{"compound": "amorphous zinc gallium tin indium oxide (Zn0.33Ga0.28Sn0.21In0.18O1.44)", "method": "r2SCAN with HSE06's shift", "remark": "a learned potential made the glass", "refractive index at 633 nm": 2.039}
{"compound": "TaTe2", "space_group": "R-3m", "expt.": "TaTe2 (C2/m): volume 26.32 Å³/atom (diffraction)", "method": "r2SCAN+rVV10", "V/N [Å^3/atom]": 27.6}
{"compound": "Te4O9", "space_group": "R-3", "system": "T/K = 300", "method": "r2SCAN+rVV10", "lattice contribution to the thermal conductivity parallel to a [W/(m K)]": 3.7, "κL,b [W/(m K)]": 3.7, "κph ∥ c [W/(m K)]": 1.3}
{"compound": "TiTa2Nb3Sn2", "space_group": "C2", "method": "r2SCAN", "V/N [Å^3/atom]": 18.5}
{"compound": "SiSe2", "space_group": "I-42d", "system": "Ni substituting for Si (Ni_Si)", "method": "r2SCAN+rVV10 with HSE06 band edges", "luminescence band width at room temperature for capture of a hole by the defect with charge -2 [eV]": 0.29}
{"compound": "1T-HfTe2", "system": "I substituting for Te (I_Te), 1 of 18 replaced", "method": "LDA", "density of electronic states g(E) within roughly 0.4 eV on either side of the Fermi level [states/eV per atom]": 0.317}
{"compound": "LiCl", "space_group": "P63/mmc", "expt.": "LiCl (Fm-3m): highest zone-centre phonon 201 cm⁻¹ (film, far-infrared transmission)", "method": "r2SCAN", "remark": "without LO-TO splitting", "maximum zone-center phonon frequency (no LO-TO splitting) [cm⁻¹]": 323}
{"compound": "Cr2PtCu", "space_group": "P4/mmm", "method": "HSE12", "total magnetic moment per atom [μB per atom]": 0.00}
{"compound": "(1 0 0) SrAlTaO5 surface", "space_group": "C2/c", "system": "against: GaN", "method": "r2SCAN", "remark": "about 0.5 eV less on a face of like energy", "surface ionization potential (semilocal DFT) [eV]": 6.92, "surface electron affinity (semilocal DFT) [eV]": 2.45}
{"compound": "Na3Tm2InSe6", "space_group": "C2/m", "method": "r2SCAN+rVV10 with HSE06 band edges", "Fermi-level limit for hole doping measured upward from the top of the valence band [eV]": 0.27, "n-type doping limit (E_CBM − EF) [eV]": 0.35}
{"compound": "NiCr11S16", "space_group": "P-1", "method": "r2SCAN", "single-crystal elastic constant C11 [GPa]": 160, "single-crystal elastic constant C12 [GPa]": 55.0, "single-crystal elastic constant C13 [GPa]": 39.4, "single-crystal elastic constant C22 [GPa]": 123, "single-crystal elastic constant C23 [GPa]": 54.1, "single-crystal elastic constant C33 [GPa]": 153}
{"compound": "CuMnS4", "space_group": "P2_1/c", "method": "r2SCAN", "remark": "metallic, and in good metals electrons carry most of the heat", "B/G": 1.91, "longitudinal speed of sound [km/s]": 5.65, "transverse sound velocity [km/s]": 3.14, "mean sound velocity vm [km/s]": 3.50, "Debye temperature θD [K]": 404, "lower limit of lattice thermal conductivity [W/(m K)]": 1.0}
{"compound": "Sr2Sb2O7", "space_group": "Cmcm", "method": "PBEsol", "formation enthalpy [eV per atom]": -2.10}
{"compound": "RbK2VF5", "space_group": "Immm", "method": "r2SCAN+U shifted to the HSE06 gap", "photon energy hν at the 1 per micron onset of direct absorption [eV]": 4.46, "theoretical energy difference ΔE (absorption onset minus band gap) [eV]": 1.62, "optical absorption coefficient for vertical transitions at a wavelength of 589 nm [per μm]": 0.00, "maximum theoretical PV efficiency for a 0.5-micrometer-thick absorber (direct absorption only) [%]": 0.2}
{"compound": "Na2TlBiCl6", "space_group": "R3", "method": "r2SCAN + SOC", "spin splitting of the valence band [meV]": 0.00, "valence-band spin-splitting coefficient α [eV Å]": 0.09, "conduction-band spin splitting [meV]": 110, "coefficient α of the linear-in-k spin splitting in the conduction band [eV Å]": 0.45}
{"compound": "HfZr3O8", "space_group": "P1", "system": "interstitial Hf (Hf_i), Δμ at the growth limit of lowest defect ΔHf", "method": "r2SCAN with HSE06 band edges", "remark": "further charges may be stable", "charge-state +4 formation energy (EF at the VB maximum) [eV]": -9.72, "charge-state +3 formation energy (EF at the VB maximum) [eV]": -5.97}
{"compound": "Y2RuAl3", "space_group": "R-3m", "method": "r2SCAN", "formation enthalpy [eV per atom]": -0.61}
{"compound": "Nb2Mn3Ru", "space_group": "P6_3/mmc", "method": "r2SCAN", "bulk modulus B [GPa]": 158}
{"compound": "Sr2Au4Zn3In", "space_group": "P-4m2", "method": "r2SCAN", "formation enthalpy [eV per atom]": -0.57}
{"compound": "AlSnSbO6", "space_group": "P-31c", "system": "interstitial H atom (H_i), Δμ at the growth limit of lowest defect ΔHf", "method": "r2SCAN with HSE06 band edges", "charge-state +1 formation energy (EF at the VB maximum) [eV]": -2.45, "charge-state 0 formation energy (EF at the VB maximum) [eV]": 1.08}
{"compound": "Li2Sr3Nb4O13", "space_group": "I4/mmm", "method": "r2SCAN, from the optical spectrum", "Drude plasma frequency [eV]": 2.95}
{"compound": "ZnNi9O10", "space_group": "P-1", "method": "HSE06", "V/N [Å^3/atom]": 9.2}
{"compound": "WNi", "space_group": "P2_1/m", "method": "r2SCAN", "real dielectric function ε1(633 nm)": 4.3, "dielectric loss factor ε″ at 633 nm wavelength": 25}
{"compound": "PbMnI4", "space_group": "C2/m", "method": "r2SCAN+U+rVV10", "total magnetic moment per atom [μB per atom]": 0.00}
{"compound": "antifluorite Mg2Sn", "space_group": "Fm-3m", "system": "N on Sn's site", "method": "r2SCAN with HSE06 band edges", "number of unpaired electrons in the +1 charge state": 0.00, "number of unpaired electrons in the 0 charge state": 1}
{"compound": "SrLa3Zn2", "space_group": "P4/mmm", "method": "PET-OMat-S (machine-learned potential)", "lowest optical phonon frequency at Γ (imaginary shown as negative) [cm⁻¹]": 47.89}
{"compound": "InAlSb2", "space_group": "R3m", "system": "+2% biaxial strain in the (0001) plane", "method": "r2SCAN", "harmonic mean of the directional hole effective masses [m₀]": 0.287, "energy difference ΔE with respect to the unstrained lattice [meV per atom]": 8.284, "avg. in-plane stress (+ = tension) [GPa]": 1.989}
{"compound": "(1 1 0) Ag3Ga2AlSe6 surface", "space_group": "I-4", "system": "3 Se termination above Ag3GaAl2, from the bulk band edges", "method": "HSE06", "E_vac − E_CBM [eV]": 4.48}
{"compound": "V on InGaP2(001)", "method": "r2SCAN", "interfacial energy [J m⁻²]": -0.47}
{"compound": "Pd3PtIn2Te6", "space_group": "P-3m1", "method": "r2SCAN+rVV10", "single-crystal elastic constant C11 [GPa]": 106, "single-crystal elastic constant C12 [GPa]": 38.2, "single-crystal elastic constant C13 [GPa]": 35.3, "single-crystal elastic constant C33 [GPa]": 57.4, "single-crystal elastic constant C44 [GPa]": 25.1, "single-crystal elastic constant C14 [GPa]": 14.6}
{"compound": "PbMnO3", "space_group": "P2/c", "method": "r2SCAN+U+rVV10", "average QTAIM atomic volume of Pb [Å^3]": 25.2, "average QTAIM atomic volume of Mn [Å^3]": 7.2, "average QTAIM atomic volume of O [Å^3]": 13.6}
{"compound": "PdGeS3", "space_group": "C2/m", "system": "Sb substituting for Ge (Sb_Ge)", "method": "r2SCAN+rVV10 with HSE06 band edges", "number of unpaired electrons in the +1 charge state": 0.00, "number of unpaired electrons in the 0 charge state": 1, "number of unpaired electrons in the -1 charge state": 0.00}